We ran r2SCAN on Ca$_6$Mg$_5$Al (Immm) (remark: metallic, and in good metals electrons carry most of the heat) and found that its bulk over shear modulus is 1.62, its longitudinal sound speed is 5.39 km/s, its transverse sound speed is 3.14 km/s, its mean sound speed is 3.48 km/s, its Debye temperature is 333 K and its minimum lattice thermal conductivity is 0.67 W/(m K).

When CaPdAgSn (F$\bar{4}$3m) is calculated with r2SCAN (remark: metallic, and in good metals electrons carry most of the heat), the bulk over shear modulus is 3.90, the longitudinal sound speed is 3.70 km/s, the transverse sound speed is 1.62 km/s, the mean sound speed is 1.82 km/s, the Debye temperature is 200 K and the minimum lattice thermal conductivity is 0.52 W/(m K).

We ran r²SCAN+U on Fe$_3$B$_7$O$_{14}$ (Cc) and found that its bulk over shear modulus is 1.45, its longitudinal sound speed is 8.84 km/s, its transverse sound speed is 5.30 km/s, its mean sound speed is 5.86 km/s, its Debye temperature is 835 K and its minimum lattice thermal conductivity is 2.5 W/(m K).

We ran r2SCAN on BaSr$_3$ (Pmmm) and found that its bulk over shear modulus is 2.10, its longitudinal sound speed is 2.52 km/s, its transverse sound speed is 1.36 km/s, its mean sound speed is 1.51 km/s, its Debye temperature is 116 K and its minimum lattice thermal conductivity is 0.19 W/(m K).

We ran r²SCAN+U on ZnFeSnO$_4$ (P4$_1$22) and found that its bulk over shear modulus is 2.65, its longitudinal sound speed is 6.28 km/s, its transverse sound speed is 3.15 km/s, its mean sound speed is 3.53 km/s, its Debye temperature is 463 K and its minimum lattice thermal conductivity is 1.4 W/(m K).

When CsZn4B3O9 (P2/c) is calculated with r2SCAN, the bulk over shear modulus is 2.64, the longitudinal sound speed is 5.03 km/s, the transverse sound speed is 2.52 km/s, the mean sound speed is 2.83 km/s, the Debye temperature is 357 K and the minimum lattice thermal conductivity is 1.0 W/(m K).

When C$_6$H$_8$N$_2$ (P2$_1$/c) is calculated with r²SCAN+rVV10, the bulk over shear modulus is 1.93, the longitudinal sound speed is 3.95 km/s, the transverse sound speed is 2.18 km/s, the mean sound speed is 2.43 km/s, the Debye temperature is 356 K and the minimum lattice thermal conductivity is 1.1 W/(m K).

We ran r2SCAN on YIrSn (Pnma) (remark: metallic, and in good metals electrons carry most of the heat) and found that its bulk over shear modulus is 3.52, its longitudinal sound speed is 4.12 km/s, its transverse sound speed is 1.87 km/s, its mean sound speed is 2.11 km/s, its Debye temperature is 227 K and its minimum lattice thermal conductivity is 0.57 W/(m K).

When Ca$_{12}$Cu$_6$Al (Im$\bar{3}$) is calculated with r2SCAN (remark: metallic, and in good metals electrons carry most of the heat), the bulk over shear modulus is 2.21, the longitudinal sound speed is 4.08 km/s, the transverse sound speed is 2.17 km/s, the mean sound speed is 2.42 km/s, the Debye temperature is 237 K and the minimum lattice thermal conductivity is 0.50 W/(m K).

When AlTe (R-3m) is calculated with r²SCAN+rVV10, the bulk over shear modulus is 1.59, the longitudinal sound speed is 3.36 km/s, the transverse sound speed is 1.97 km/s, the mean sound speed is 2.18 km/s, the Debye temperature is 206 K and the minimum lattice thermal conductivity is 0.41 W/(m K).

We ran r2SCAN on Sc$_3$Pd$_3$In$_2$Sn (Amm2) (remark: metallic, and in good metals electrons carry most of the heat) and found that its bulk over shear modulus is 2.48, its longitudinal sound speed is 4.67 km/s, its transverse sound speed is 2.39 km/s, its mean sound speed is 2.68 km/s, its Debye temperature is 298 K and its minimum lattice thermal conductivity is 0.73 W/(m K).

When Sc4Rh (I4/m) is calculated with r2SCAN (remark: metallic, and in good metals electrons carry most of the heat), the bulk over shear modulus is 2.69, the longitudinal sound speed is 4.89 km/s, the transverse sound speed is 2.44 km/s, the mean sound speed is 2.74 km/s, the Debye temperature is 292 K and the minimum lattice thermal conductivity is 0.70 W/(m K).

When Y$_2$Pt$_4$Zn$_3$Ga (P$\bar{4}$m2) is calculated with r2SCAN (remark: metallic, and in good metals electrons carry most of the heat), the bulk over shear modulus is 5.34, the longitudinal sound speed is 3.87 km/s, the transverse sound speed is 1.50 km/s, the mean sound speed is 1.70 km/s, the Debye temperature is 193 K and the minimum lattice thermal conductivity is 0.55 W/(m K).

When Bi2NiTeO8 (Cmmm) is calculated with r²SCAN+U (remark: metallic, and in good metals electrons carry most of the heat), the bulk over shear modulus is 2.51, the longitudinal sound speed is 5.50 km/s, the transverse sound speed is 2.80 km/s, the mean sound speed is 3.14 km/s, the Debye temperature is 396 K and the minimum lattice thermal conductivity is 1.1 W/(m K).

We ran r2SCAN on YPd4Ga8 (I4/mmm) (remark: metallic, and in good metals electrons carry most of the heat) and found that its bulk over shear modulus is 2.45, its longitudinal sound speed is 4.68 km/s, its transverse sound speed is 2.41 km/s, its mean sound speed is 2.69 km/s, its Debye temperature is 317 K and its minimum lattice thermal conductivity is 0.82 W/(m K).

When BiMgIrO$_6$ (P$\bar{3}$1c) is calculated with r2SCAN, the bulk over shear modulus is 1.90, the longitudinal sound speed is 5.02 km/s, the transverse sound speed is 2.79 km/s, the mean sound speed is 3.11 km/s, the Debye temperature is 404 K and the minimum lattice thermal conductivity is 1.1 W/(m K).

We ran r2SCAN on Ba$_9$Sr$_4$Ca$_2$ (P$\bar{3}$m1) (remark: metallic, and in good metals electrons carry most of the heat) and found that its bulk over shear modulus is 1.82, its longitudinal sound speed is 2.41 km/s, its transverse sound speed is 1.36 km/s, its mean sound speed is 1.51 km/s, its Debye temperature is 114 K and its minimum lattice thermal conductivity is 0.18 W/(m K).

When SnAs$_2$Te$_4$ (R$\bar{3}$m) is calculated with r²SCAN+rVV10, the bulk over shear modulus is 1.46, the longitudinal sound speed is 3.28 km/s, the transverse sound speed is 1.96 km/s, the mean sound speed is 2.17 km/s, the Debye temperature is 210 K and the minimum lattice thermal conductivity is 0.42 W/(m K).

When AgAu$_7$ (Fm$\bar{3}$m) is calculated with r2SCAN (remark: metallic, and in good metals electrons carry most of the heat), the bulk over shear modulus is 6.91, the longitudinal sound speed is 3.16 km/s, the transverse sound speed is 1.10 km/s, the mean sound speed is 1.25 km/s, the Debye temperature is 143 K and the minimum lattice thermal conductivity is 0.44 W/(m K).

When LaPt$_2$CuZn (I$\bar{4}$m2) is calculated with r2SCAN (remark: metallic, and in good metals electrons carry most of the heat), the bulk over shear modulus is 5.23, the longitudinal sound speed is 3.63 km/s, the transverse sound speed is 1.42 km/s, the mean sound speed is 1.61 km/s, the Debye temperature is 180 K and the minimum lattice thermal conductivity is 0.51 W/(m K).

When LaPdIn5 (P4/mmm) is calculated with r2SCAN (remark: metallic, and in good metals electrons carry most of the heat), the bulk over shear modulus is 2.07, the longitudinal sound speed is 3.71 km/s, the transverse sound speed is 2.01 km/s, the mean sound speed is 2.24 km/s, the Debye temperature is 229 K and the minimum lattice thermal conductivity is 0.51 W/(m K).

When Pr$_4$B$_4$O$_{11}$F$_2$ (C2/c) is calculated with r2SCAN, the bulk over shear modulus is 2.08, the longitudinal sound speed is 6.46 km/s, the transverse sound speed is 3.49 km/s, the mean sound speed is 3.90 km/s, the Debye temperature is 520 K and the minimum lattice thermal conductivity is 1.5 W/(m K).

When ZnSe (P4$_2$/mnm) is calculated with r2SCAN, the bulk over shear modulus is 5.34, the longitudinal sound speed is 3.79 km/s, the transverse sound speed is 1.47 km/s, the mean sound speed is 1.66 km/s, the Debye temperature is 172 K and the minimum lattice thermal conductivity is 0.45 W/(m K). As measured, ZnSe (F-43m) has a longitudinal speed of sound of 4.58 km/s, a transverse speed of sound of 2.46 km/s and a Debye temperature of 276 K (calorimetric, T→0 limit from published cryogenic heat capacities).

We ran r²SCAN+rVV10 on SrLa$_3$Te$_4$ (Cmmm) (remark: metallic, and in good metals electrons carry most of the heat) and found that its bulk over shear modulus is 1.99, its longitudinal sound speed is 3.84 km/s, its transverse sound speed is 2.10 km/s, its mean sound speed is 2.35 km/s, its Debye temperature is 215 K and its minimum lattice thermal conductivity is 0.42 W/(m K).

We ran r2SCAN on Cs$_2$Mo$_7$O$_{22}$ (C2/c) and found that its bulk over shear modulus is 1.44, its longitudinal sound speed is 3.19 km/s, its transverse sound speed is 1.92 km/s, its mean sound speed is 2.12 km/s, its Debye temperature is 252 K and its minimum lattice thermal conductivity is 0.62 W/(m K).

When x-Ca2SiO4 (P21/c) is calculated with r2SCAN, the bulk over shear modulus is 2.98, the longitudinal sound speed is 6.25 km/s, the transverse sound speed is 3.01 km/s, the mean sound speed is 3.38 km/s, the Debye temperature is 416 K and the minimum lattice thermal conductivity is 1.2 W/(m K).

We ran r2SCAN on PbSeO$_3$ (P2$_1$/m) and found that its bulk over shear modulus is 3.35, its longitudinal sound speed is 3.01 km/s, its transverse sound speed is 1.39 km/s, its mean sound speed is 1.57 km/s, its Debye temperature is 186 K and its minimum lattice thermal conductivity is 0.51 W/(m K).

When ZnNi$_2$SbO$_6$ (R3) is calculated with r²SCAN+U, the bulk over shear modulus is 2.67, the longitudinal sound speed is 6.50 km/s, the transverse sound speed is 3.25 km/s, the mean sound speed is 3.65 km/s, the Debye temperature is 498 K and the minimum lattice thermal conductivity is 1.5 W/(m K).

When Mn$_2$Pd$_3$Au$_4$ (C2/m) is calculated with r2SCAN (remark: metallic, and in good metals electrons carry most of the heat), the bulk over shear modulus is 3.27, the longitudinal sound speed is 3.91 km/s, the transverse sound speed is 1.82 km/s, the mean sound speed is 2.05 km/s, the Debye temperature is 242 K and the minimum lattice thermal conductivity is 0.66 W/(m K).

When Ba$_3$Hf$_2$MoO$_9$ (C2/m) is calculated with r²SCAN+U, the bulk over shear modulus is 1.71, the longitudinal sound speed is 6.24 km/s, the transverse sound speed is 3.57 km/s, the mean sound speed is 3.97 km/s, the Debye temperature is 487 K and the minimum lattice thermal conductivity is 1.3 W/(m K).

When LiCaBO3 (Pbca) is calculated with r2SCAN, the bulk over shear modulus is 1.90, the longitudinal sound speed is 7.44 km/s, the transverse sound speed is 4.14 km/s, the mean sound speed is 4.61 km/s, the Debye temperature is 631 K and the minimum lattice thermal conductivity is 1.8 W/(m K).

When Ba3Sr6Zn (P-3m1) is calculated with r2SCAN (remark: metallic, and in good metals electrons carry most of the heat), the bulk over shear modulus is 1.87, the longitudinal sound speed is 2.54 km/s, the transverse sound speed is 1.42 km/s, the mean sound speed is 1.58 km/s, the Debye temperature is 122 K and the minimum lattice thermal conductivity is 0.20 W/(m K).